Simulation summary

When HfTa5N6 in No. 187 is calculated with PBEsol, the e-ph resistivity at 300 K (I ∥ ab) is 20.94 μΩ cm, the ρph(300 K) along c is 48.47 μΩ cm, the electron-phonon coupling parameter is 0.174 and the mean free path of electrons at 300 K is 13.88 nm.
When ZrAs in No. 160 is calculated with PBEsol (remark: doubtful), the e-ph resistivity at 300 K (I ∥ ab) is 36.01 μΩ cm, the ρph(300 K) along c is 71.04 μΩ cm, the electron-phonon coupling parameter is 0.127 and the mean free path of electrons at 300 K is 11.71 nm. In the lab, ZrAs (P63/mmc) shows a resistivity of 393 μΩ cm (powder, 300 K, four-lead).
When HfZnGa2 in P4/mmm is calculated with r²SCAN, the e-ph resistivity at 300 K (I ∥ ab) is 8.719 μΩ cm, the ρph(300 K) along c is 7.836 μΩ cm, the electron-phonon coupling parameter is 0.282 and the mean free path of electrons at 300 K is 16.48 nm.
We ran r²SCAN on CaTiGa in No. 129 and found that its e-ph resistivity at 300 K (I ∥ ab) is 31.61 μΩ cm, its ρph(300 K) along c is 100.9 μΩ cm, its electron-phonon coupling parameter is 0.231 and its mean free path of electrons at 300 K is 6.621 nm.